First-principles data

Ba2BiScO6 (Fm-3m, No. 225) was studied in r²SCAN, where its heat of formation equals -2.68 eV/atom.

Within r²SCAN, C15 HoPt2 is found to have a heat of formation of -1.21 eV/atom.

Mg2Zn2S2TeSe (Pm, No. 6) was studied in r²SCAN, where its heat of formation equals -1.09 eV/atom.

RbScSeS (Pm, No. 6) (superlattice with a 3 + 3 repeat) was studied in PBEsol, where its heat of formation equals -1.68 eV/atom.

TiV2Rh9 (P-3m1) was studied in r²SCAN, where its heat of formation equals -0.51 eV/atom.

V2MoRh (P4/mmm) was studied in MS-B86bl (remark: doubtful: it includes the strain energy of another functional's geometry), where its heat of formation equals -0.28 eV/atom.

Heusler FeCo2Ge was studied in PET-OMat-S (machine-learned potential), where its heat of formation equals -0.17 eV/atom. In experiments on FeCo2Ge (Fm-3m), the formation enthalpy is -46 kJ/mol (at 298 K, by direct synthesis calorimetry).

CsDyZnTe3 (Cmcm) was studied in r²SCAN+rVV10, where its heat of formation equals -1.31 eV/atom.